Simulation summary

hexagonal CuYSi [P63/mmc] was studied in r2SCAN meta-GGA, where its distance to the convex hull equals 0.0 meV atom⁻¹, its atomisation energy per atom equals 4.96 eV atom⁻¹, its density of states at the Fermi energy equals 0.41 per eV per atom, its band value of the electronic specific heat coefficient equals 2.91 mJ/(mol K²) and its ρ equals 5.37 g/cm3.
Within r2SCAN meta-GGA, orthorhombic Cr2WV2 [Cmcm] is found to have a distance to the convex hull of 67 meV atom⁻¹, an atomisation energy per atom of 4.83 eV atom⁻¹, a density of states at the Fermi energy of 0.74 per eV per atom, a band value of the electronic specific heat coefficient of 8.70 mJ/(mol K²), a ρ of 9.85 g/cm3 and a spin-orbit-corrected formation energy per atom of 0.034 eV atom⁻¹.
Within r2SCAN meta-GGA, orthorhombic tin monosulfide (SnS) [Pnma] (under 3 GPa pressure) is found to have a wavenumber of the lowest-lying optical phonon at the Brillouin zone centre (negative if imaginary) of 43.08 cm⁻¹, an orientation-averaged linear thermal expansion coefficient α_L(300 K) of 9.351 ×10⁻⁶ K⁻¹, a thermodynamic Grüneisen parameter γ_th at 300 K of 0.721, a molar heat capacity at constant pressure and 300 K of 47.44 J/(mol K) and an entropy (298.15 K) of 74.30 J/(mol K). In experiments on SnS (Pnma) at ambient pressure, the heat capacity is 49.25 J/(mol K) (298 K) and the standard entropy is 77 J/(mol K) (298.15 K, evaluated compilation). In experiments on SnS (α, Pnma) at ambient pressure, the linear thermal expansion coefficient is 14.1 10⁻⁶/K (300 K, average over axes).
Within r2SCAN meta-GGA, rhombohedral Ga3O7P [R3m] is found to have a molar heat capacity at constant volume at 50 K of 26 J/(mol K), a molar heat capacity at constant volume at 100 K of 74 J/(mol K), a molar heat capacity at constant volume at 200 K of 144 J/(mol K), a molar heat capacity at constant volume at 298 K of 187 J/(mol K), a molar heat capacity at constant volume at 600 K of 242 J/(mol K) and a molar heat capacity at constant volume at 1000 K of 262 J/(mol K).